First-principles data

At the r²SCAN level, AlGeMgO$_{6}$Y (space group C2/c, #15) shows an elastic shear modulus of 86 GPa and a tensile modulus of 217 GPa. At the r2SCAN with spin–orbit coupling level, ordered SbTe$_{0.5}$S$_{2.5}$ (space group Cmcm, #63) (remark: The undoped crystal's own electrons and holes change the coefficient by 10 μV/K or more up to 10¹⁹ per cm³ at 600 K and up to 10²⁰ at 900 K, and the second set's often at heavier doping and lower temperature too. Those values, of which some even have their sign reversed, hang on the gap, and on giving electrons and holes the same relaxation time. r2SCAN usually makes a gap too narrow) shows a Seebeck coefficient S of the undoped material at room temperature of -413 μV/K, a Seebeck coefficient S of the undoped material at 600 K of -266 μV/K and a Seebeck coefficient S of the undoped material at 900 K of -218 μV/K. At the r²SCAN level, Hf$_{3}$O$_{8}$Sn (space group P2, #3) shows an elastic stiffness C44 of 62.9 GPa, an elastic stiffness C55 of 109 GPa, an elastic stiffness C66 of 110 GPa, an elastic stiffness C15 of -2.4 GPa, an elastic stiffness C25 of -13.6 GPa and an elastic stiffness C35 of -3.7 GPa. According to r²SCAN, NiRh$_{2}$Zn$_{3}$Zr$_{3}$ (space group P-62m, #189) has a wavelength of the dip in R(λ) of 690 nm and a R$_{min}$ at the reflectivity dip of 53 %. At the r2SCAN+rVV10 level, Pd$_{2}$RhTe$_{6}$ (space group P-31m, #162) shows an imaginary part of the dielectric constant due to interband transitions at 0.5 eV of 75, an imaginary part of the dielectric constant due to interband transitions at 0.75 eV of 50, an imaginary part of the dielectric constant due to interband transitions at 1 eV of 40, an imaginary part of the dielectric constant due to interband transitions at 1.25 eV of 37, an imaginary part of the dielectric constant due to interband transitions at 1.5 eV of 31 and an imaginary part of the dielectric constant due to interband transitions at 2 eV of 23. According to r²SCAN, Si$_{64}$Zr (space group P-43m, #215) has a frequency of the highest phonon mode of 528 cm⁻¹, a mean phonon frequency of 325 cm⁻¹, a Debye temperature from the first moment of the phonon density of states of 624 K, a widest gap in the phonon density of states of 16 cm⁻¹, a vibrational zero-point energy of 60.4 meV atom⁻¹ and a heat capacity per unit mass at constant volume and 298 K of 0.688 kJ/(kg K). At the r²SCAN level, an AlFe$_{3}$Sc$_{2}$(10-11) slab (space group P6$_{3}$/mmc, #194) (Al-terminated, with ScFe beneath and, on the other side, ScFe-terminated, with Sc beneath) shows an averaged surface energy E$_{surf}$ of 1.96 J m⁻² and a directionally averaged mean tensile surface stress f of 1.1 N/m. At the r²SCAN level, Ba2Ga4SnGe3 (space group P-4m2) shows an enthalpy of formation of -0.39 eV atom⁻¹. According to r²SCAN, Mo4CrSi3 (space group I4/mcm) has an elastic shear modulus of 131 GPa, a tensile modulus of 331 GPa, a Poisson's ratio of 0.26, a crystallographic density D$_{x}$ of 7.80 g/cm3, a bulk modulus (K) of 232 GPa and a universal anisotropy factor A$_{U}$ of 0.05. According to r²SCAN, a Co$_{3}$ScSi$_{2}$(11-21) slab (space group P6/mmm, #191) (terminated by half a plane of Co, with ScCo$_{2}$Si$_{2}$ beneath) has a surface formation energy of 2.28 J m⁻². At the TM level, WS3 (space group Pm-3m) shows an enthalpy of formation of 0.05 eV atom⁻¹. As measured, Ni12P7Sc2 (P-6) has a volume of 12.03 Å³/atom (diffraction). At the r²SCAN level, Ni$_{12}$P$_{7}$Sc$_{2}$ (space group P-6, #174) shows a volume per atom of 11.7 Å³/atom. At the r²SCAN level, IrNi$_{5}$ (space group Cmmm, #65) shows an absolute value of the spin moment μ$_{S}$ at the Ni site (SOC included) of 0.86 μ_B, an absolute value of the spin moment μ$_{S}$ at the Ir site (SOC included) of 0.74 μ_B and a net spin magnetisation including spin-orbit coupling of 4.72 μB per formula unit. According to GGA-PBEsol, AlSb$_{3}$Ti$_{2}$ (space group P-4m2, #115) has a D(E) averaged from about 0.2 eV below to about 0.2 eV above E$_{F}$ of 0.482 states/eV per atom, a VRH shear modulus G of 74.88 GPa, a VRH Young's modulus of 180.2 GPa, a C11 of 184.2 GPa, a C12 of 72.98 GPa and a C13 of 49.92 GPa. At the r²SCAN level, IrK$_{3}$O$_{6}$Sr$_{2}$ (space group C2/m, #12) shows a calculated band gap E$_{g}$ of 0.44 eV. At the r2SCAN+U+rVV10 level, Cs2WI2Cl4 (space group I4/mmm) shows an enthalpy of formation of -1.46 eV atom⁻¹.